Laboratory data

composition & method & unit cell volume [Å³] \\
\hline
CoAl2O4 (spinel, Fd-3m, Z = 8) & experiment & 527.5 \\
SiH8C6NO2F3 (Pca21, 84 atoms per cell, 100 K, diffraction) & experiment & 823.4 \\
MnO2 (rutile type, P42/mnm, 6 atoms per cell, X-ray diffraction) & experiment & 56.01 \\
NpN (Fm-3m, 8 atoms per cell, 300 K) & experiment & 117.4 \\
UGa5Pd (HoGa5Co type, P4/mmm, 7 atoms per cell) & experiment & 128.1 \\
PrNi5 (P6/mmm, Z = 1, diffraction) & experiment & 85 \\
NdPdTl (Fe2P type, P-62m, 9 atoms per cell) & experiment & 206.3 \\
MnH9C3N2Cl3O2 (Pca21, 80 atoms per cell, 293 K, diffraction) & experiment & 990.9 \\
LiZnPO4 (R3, hexagonal axes, 126 atoms per cell, 293 K, diffraction) & experiment & 1463 \\
CeO2 (cubic, Fm-3m, Z = 4) & experiment & 158.5 \\
Mo2B (tetragonal I4/mcm, I4/mcm, 12 atoms per cell, 0 K) & experiment & 145.8 \\
Ta5As4 (I4/m, 18 atoms per cell, diffraction) & experiment & 329.2 \\
BaY2ZnO5 (Pnma, Z = 4, powder X-ray Rietveld refinement) & experiment & 498 \\
MgTeMoO6 (P21212, 18 atoms per cell) & experiment & 236.2 \\
SiO2 (high-quartz, P6422, Z = 3, high-temperature form) & experiment & 119.6 \\
C12HF10N (C2, Z = 2, 130 K, diffraction) & experiment & 551.1 \\
YbS (NaCl type, Fm-3m, Z = 4, 298 K) & experiment & 183.9 \\
Fe2P (Fe2P type, P-62m, 9 atoms per cell) & experiment & 102.9 \\
NdOs4As12 (Im-3, 34 atoms per cell, X-ray diffraction) & experiment & 620.5 \\
PtSe2 (CdI2 type, P-3m1, Z = 1, X-ray diffraction) & experiment & 61.09 \\
CeAl2 (Cu2Mg type, Fd-3m, Z = 8) & experiment & 523.4 \\
FeCu4BiPbS6 (Pmc21, Z = 2, diffraction) & experiment & 505.9 \\
CsNdZnTe3 (Cmcm, Z = 4, 153 K, diffraction) & experiment & 883.9 \\
Na3AsS3 (P213, Z = 4, X-ray diffraction) & experiment & 630.1 \\
Cu10Sn3 (P63, 26 atoms per cell, diffraction) & experiment & 365.9 \\
PuZn2 (Cu2Mg type, Fd-3m, Z = 8, Pu-rich limit) & experiment & 467.3 \\
Cs3Cr2Cl9 (P63/mmc, Z = 2, single crystal, 296 K, single-crystal X-ray diffraction) & experiment & 811.3 \\
SnO2 (P42/mnm, Z = 2, diffraction) & experiment & 71.48 \\
SrHgGeSe4 (Ama2, 28 atoms per cell, 293 K, diffraction) & experiment & 773 \\
NaBe4SbO7 (P63mc, Z = 2, diffraction) & experiment & 231.1 \\
ErNi4Au (MgSnCu4 type, F-43m, Z = 4, X-ray diffraction) & experiment & 344.6 \\
GaTe (C2/m, 24 atoms per cell, diffraction) & experiment & 718.6 \\